Computed values

N<sub>2</sub>TiV (R-3m), -1.2% uniaxial strain along [11-20] / PBEsol+DMFT / γ<sub>el</sub>: 8.516 mJ/(mol K²)
BaPd<sub>2</sub>Sb<sub>2</sub> (I4/mmm), +3.6% uniaxial strain along [100] / PBEsol+DMFT / γ<sub>el</sub>: 4.890 mJ/(mol K²)
1T-NbSe<sub>2</sub> (P-3m1), +1.2% uniaxial strain along [1-100] / PBEsol+DMFT / γ<sub>el</sub>: 4.959 mJ/(mol K²); vs observed: NbSe2 (P63/mmc): Sommerfeld coefficient = 19.08 mJ/(mol K²) (from 0.6 to 10 K, by relaxation calorimetry, on a single crystal)
Sc3Ni (Cmcm) / PBEsol+DMFT / γ<sub>el</sub>: 12.044 mJ/(mol K²)
Pt<sub>2</sub>RuSc<sub>3</sub> (P4/mmm) / PBEsol+DMFT / γ<sub>el</sub>: 5.484 mJ/(mol K²)
BrCuO<sub>2</sub>, (11-20) film, about 9 Å thick (on the ordered crystal's own axes) / PBEsol+DMFT / γ<sub>el</sub>: 17.612 mJ/(mol K²)
CCuN<sub>2</sub> (R-3m), -3% uniaxial strain along [0001] / PBEsol+DMFT / γ<sub>el</sub>: 4.204 mJ/(mol K²)
CP<sub>2</sub>V<sub>2</sub> (C2/m) / PBEsol+DMFT / γ<sub>el</sub>: 5.600 mJ/(mol K²)
Pt2Mo-type MoNi<sub>2</sub> (Immm) / PBEsol+DMFT / γ<sub>el</sub>: 6.111 mJ/(mol K²)
ZrIr2Co (P4/mmm) / PBEsol+DMFT / γ<sub>el</sub>: 11.660 mJ/(mol K²)
rock-salt CTi, -0.5% uniaxial strain along [110] / PBEsol+DMFT / γ<sub>el</sub>: 0.686 mJ/(mol K²); vs observed: unstrained CTi (B1 (NaCl type), Fm-3m): Sommerfeld coefficient = 0.51 mJ/(mol K²)
Au<sub>2</sub>Pd<sub>6</sub>W (C2/m) / PBEsol+DMFT / γ<sub>el</sub>: 15.129 mJ/(mol K²)